Computed values

Sr5Ge7 (#189) by DFT-r2SCAN -> mean atoms-in-molecules (AIM) basin volume for Sr 21.2 Å^3, mean atoms-in-molecules (AIM) basin volume for Ge 31.8 Å^3
CdSc3Ag2 (#123) by OFR2 -> average DOS within approximately ±0.2 eV of the Fermi level 0.729 states/eV per atom
FeNi9Cu2 (#123) by r2SCAN+rVV10 -> theoretical band-gap energy 0.0 eV
MnZrS3 (P21/m), (001) surface, 14.4 Å film by PBEsol+DMFT -> max. long-lived d moment (PM state) 4.490 Bohr magnetons, max. d-shell μ_inst 4.536 Bohr magnetons
Fr2ZnF5 (#123), +2% uniaxial strain along [110], other dimensions held by DFT-PBEsol -> minimum optical phonon frequency ω_min at the Γ point (imaginary modes negative) 38.32 cm-1
LiCdPaS4 (#74) by r2SCAN with spin–orbit coupling -> r²SCAN energy gap with spin-orbit interaction 1.37 eV
D022 tantalum trialuminide (#139) by DFT-r2SCAN -> cell volume per atom 16 A^3/atom [expt.: volume = 15.75 Å³/atom (293 K, diffraction)]
ordered Mg0.5Cd0.5S (#59) by DFT-PBEsol -> minimum optical phonon frequency ω_min at the Γ point (imaginary modes negative) 62.46 cm-1, average lattice thermal conductivity at room temperature 3.784 W/mK, directionally averaged lattice thermal conductivity at room temperature without isotope scattering 3.801 W/mK
NbO2(100) (I41/a)/RbHoO2(0001) (R-3m) heterointerface by r2SCAN+rVV10 with HSE06 band edges (remark: 4f levels left out) -> valence-band edge of NbO2 above that of RbHoO2 -0.31 eV, conduction-band edge of NbO2 above that of RbHoO2 -3.86 eV
Tl2PbZrS4 (#15) by r2SCAN+rVV10 -> formation energy from the elements -1.1 eV per atom
Sr2Pt4Si3 (#119) by DFT-r2SCAN -> cell volume per atom 19 A^3/atom
Cs2ThPo3 (#12) by r2SCAN+rVV10 -> cell volume per atom 48 A^3/atom